First-principles data

With PBEsol+DMFT, we obtain for VS3 (P-1) (+3% shear strain between [100] and [010]) a Sommerfeld constant of 15.644 mJ/(mol K²).
Calculations on PdV3S6 (P-1) with DFT-r2SCAN yield a convex hull distance ΔE_hull of 67 meV atom⁻¹, a cohesive energy Ec of 4.55 eV/atom, a D(EF) of 0.34 per eV per atom, a bare Sommerfeld coefficient of 7.9 mJ/(mol K²) and a crystallographic density Dx of 4.33 g cm⁻³.
Calculations on NiGe4 (P3121) (-1% biaxial strain in the (0001) plane) with PBEsol+DMFT yield a Sommerfeld constant of 3.900 mJ/(mol K²).
With DFT-r2SCAN, we obtain for CoNi3 (P4/nmm) a convex hull distance ΔE_hull of 16 meV atom⁻¹, a cohesive energy Ec of 4.67 eV/atom, a D(EF) of 1.05 per eV per atom, a bare Sommerfeld coefficient of 9.96 mJ/(mol K²) and a crystallographic density Dx of 9.22 g cm⁻³.
In experiments on Ni2HfSn (Fm-3m), the Sommerfeld coefficient is 6.36 mJ/(mol K²) (Heusler). With DFT-r2SCAN, we obtain for full-Heusler Ni2HfSn (Fm-3m) a superconducting energy gap of 0.15 meV, a superconducting gap spread of 58 %, a London penetration length of 59 nm, a coherence length ξ of 430 nm, an electronic specific heat coefficient γ including electron-phonon enhancement of 6.5 mJ/(K² mol of formula units) and a spin-summed density of states at the Fermi energy of 0.45 per eV per atom.
Calculations on TmPtSi (Pnma) with DFT-r2SCAN (remark: 4f levels left out) yield a convex hull distance ΔE_hull of 6 meV atom⁻¹, a D(EF) of 0.38 per eV per atom, a bare Sommerfeld coefficient of 2.67 mJ/(mol K²), a crystallographic density Dx of 12.09 g cm⁻³ and a SOC-corrected formation energy of -1.299 eV/atom.
With DFT-r2SCAN, we obtain for Sc2AgSn (Fm-3m) a min. optical phonon freq. at Γ (imag. as negative) of 85.92 cm-1, a mean linear thermal expansivity at 300 K of 14.12 ppm/K, a thermodynamic Grüneisen parameter γth at 300 K of 1.845, a constant-pressure heat capacity at 300 K of 100.36 J/(mol K) and an entropy (298.15 K) of 164.60 J/(mol K).
Calculations on PdSe2O5 (C2/c) with r2SCAN+rVV10 yield a constant-volume heat capacity at 50 K of 31.2 J/(mol K), a constant-volume heat capacity at 100 K of 68.0 J/(mol K), a constant-volume heat capacity at 200 K of 120.8 J/(mol K), a constant-volume heat capacity at 298 K of 150.4 J/(mol K), a constant-volume heat capacity at 600 K of 183.2 J/(mol K) and a constant-volume heat capacity at 1000 K of 193.6 J/(mol K).
Calculations on HfZr5Zn4 (P4/mmm) with a learned potential, harmonic, on a structure that the potential relaxed and DFT didn't yield a MLIP ratio of the top to the bottom of the first phonon gap (1 if gapless) of 1, an EZP (ML potential) of 26.7 meV atom⁻¹ and a vibrational contribution to the entropy at T = 298 K (ML potential) of 366 J/(mol K).
With DFT-r2SCAN, we obtain for Ti2ZnIn2 (Cmmm) a convex hull distance ΔE_hull of 90 meV atom⁻¹, a cohesive energy Ec of 3.31 eV/atom, a D(EF) of 0.54 per eV per atom, a bare Sommerfeld coefficient of 6.35 mJ/(mol K²) and a crystallographic density Dx of 6.88 g cm⁻³.
Calculations on Cu2Hg (Fd-3m) with a learned potential, quasi-harmonic to first order, at constant pressure, without any electrons' part, on a structure that the potential relaxed and DFT didn't yield a Cp at 300 K (MLIP) of 76.2 J/(mol K).
In the lab, RuB2 (Pmmn) shows a Sommerfeld coefficient of 1.65 mJ/(mol K²) (from 0.085 to 3 K, from the heat capacity, on a polycrystal). Calculations on RuB2 (Pmmn) (spin-orbit: if heavy) with r2SCAN with the coupling to phonons yield a r2SCAN electronic specific heat coefficient γ, including any spin-orbit correction of 1.77 mJ/(mol K²).